## BaSrGaGeN (P21/m)
HSE06 + SOC results
relaxation-time-normalized conductivity at room temperature (undoped, third-highest principal value): 0.00063 ×10¹⁸ per Ω m s
relaxation-time-normalized conductivity at 600 K (undoped, third-highest principal value): 0.062 ×10¹⁸ per Ω m s
relaxation-time-normalized conductivity at 900 K (undoped, third-highest principal value): 0.35 ×10¹⁸ per Ω m s

## Berthollet's salt (I-42m, tetragonal)
DD-RSH-CAM results
computed band-gap energy: 9.40 eV
experimental value: KClO3 (P21/m): band gap = 8.0 eV (reflection and photoemission yield spectra)